Computed values

[HSE] YbRhO3 (space group Cmcm): calculated least direct gap = 2.97 eV
[HSE] Na3Cu(NO3)(P2O7)·3H2O (space group P2_1/m): calculated least direct gap = 4.51 eV
[HSE] ordered Mg0.5Zn0.5Te (space group P-4m2): calculated least direct gap = 2.54 eV
[HSE06+D3] InAlP2 (space group I-42d): calculated least direct gap = 2.29 eV [experiment: In0.5Al0.5P (zincblende random alloy, F-43m): smallest direct gap = 2.6 eV (film, low-temperature optical absorption)]
[r²SCAN] FrSc(CO3)2 (space group C2/c): calculated least direct gap = 4.28 eV, calculated band gap with spin-orbit coupling = 3.97 eV, calculated least direct gap with spin-orbit coupling = 4.28 eV
[r2SCAN+U] MoO(PO4) (space group Cc): calculated least direct gap = 1.84 eV
[HSE] LiY4AgO8 (space group Cmmm): calculated least direct gap = 2.78 eV, calculated band gap with spin-orbit coupling = 2.66 eV
[HSE] uvarovite garnet Ca3Cr2Si3O12: calculated least direct gap = 5.37 eV
[HSE] Ba2SiTe2Se2 (space group P2_1/m): calculated least direct gap = 2.33 eV, calculated band gap with spin-orbit coupling = 2.16 eV, calculated least direct gap with spin-orbit coupling = 2.18 eV
[revPBE] monoclinic KClO3 (space group P2_1/m): calculated least direct gap = 5.56 eV [experiment: band gap = 8.0 eV (reflection and photoemission yield spectra)]
[r2SCAN+rVV10] Rb4GeTcS6 (space group P1): calculated least direct gap = 1.14 eV
[HSE] CaV6Tc4O24 (space group R-3): calculated least direct gap = 2.68 eV, density = 3.48 g/cm³, energy above competing phases = -27 meV/atom
[HSE] Fr2PCl5 (space group I4mm): calculated least direct gap = 4.11 eV, calculated band gap with spin-orbit coupling = 3.94 eV, calculated least direct gap with spin-orbit coupling = 4.11 eV
[r2SCAN+rVV10] SrGeO3 (space group Pm-3m): calculated least direct gap = 1.82 eV [experiment: smallest direct gap = 3.5 eV (cubic perovskite)]
[HSE] Ba3Lu2IrO9 (space group P-3m1): calculated least direct gap = 1.83 eV
[r²SCAN] Ba2EuTaO6 (space group R-3): calculated least direct gap = 0.79 eV, calculated band gap with spin-orbit coupling = 0.49 eV
[HSEsol] MgAl2P2S (space group Pmn2_1): calculated least direct gap = 2.49 eV, density = 2.28 g/cm³, energy above competing phases = 55 meV/atom
[HSE] 4H-GaSe: calculated least direct gap = 1.87 eV, calculated band gap with spin-orbit coupling = 1.85 eV [experiment: GaSe (P63mc): band gap = 2.3 eV (film, 3 layers, 77 K, scanning tunnelling spectroscopy), band gap = 3.5 eV (film, 1 layer, 77 K, scanning tunnelling spectroscopy)]
[HSE] CaCd4O5 (space group I4/m): calculated least direct gap = 2.59 eV, calculated band gap with spin-orbit coupling = 1.62 eV
[r2SCAN+U] CaMn3O(PO4)3 (space group P2_1/m): calculated least direct gap = 0.82 eV
[HSE] C30H22Co2N4O10 (space group P-1): calculated least direct gap = 3.47 eV
[r²SCAN] Na5AgSi2S7 (space group C2/c): calculated least direct gap = 3.02 eV
[HSE] Bi6CrO12 (space group R-3): calculated least direct gap = 1.39 eV, calculated band gap with spin-orbit coupling = 1.00 eV, calculated least direct gap with spin-orbit coupling = 1.36 eV
[HSE] Tl2PmDyS4 (space group P2/m) (remark: 4f levels left out): calculated least direct gap = 2.26 eV, calculated band gap with spin-orbit coupling = 2.04 eV, calculated least direct gap with spin-orbit coupling = 2.24 eV
[HSE] Rb2CaCuCl5 (space group Cmc21): calculated least direct gap = 4.08 eV, calculated band gap with spin-orbit coupling = 4.02 eV
[HSE] CrSbS (space group P2_13): calculated least direct gap = 1.70 eV, calculated band gap with spin-orbit coupling = 1.08 eV
[HSE] C11H9Cl2N3O4 (space group P-1): calculated least direct gap = 2.06 eV, calculated band gap with spin-orbit coupling = 2.06 eV
[HSE] Na2MnP5O15 (space group P2_1/m): calculated least direct gap = 3.58 eV
[HSE] KSb4O6I (space group P6/mmm): calculated least direct gap = 3.70 eV, calculated band gap with spin-orbit coupling = 3.21 eV, calculated least direct gap with spin-orbit coupling = 3.57 eV
[r²SCAN] VSbO4 (space group I4_1/a): calculated least direct gap = 1.56 eV
[HSE] perovskite HoScO3 (remark: 4f levels left out): calculated least direct gap = 6.40 eV, calculated band gap with spin-orbit coupling = 6.39 eV [experiment: HoScO3 (Pnma): band gap = 5.95 eV (film, ellipsometry), optical gap = 5.95 eV (extrapolated as a direct gap, at an unstated temperature, by spectroscopic ellipsometry, on a film)]
[HSE] K2SrBr2Cl2 (space group C2/m): calculated least direct gap = 5.73 eV, calculated band gap with spin-orbit coupling = 5.62 eV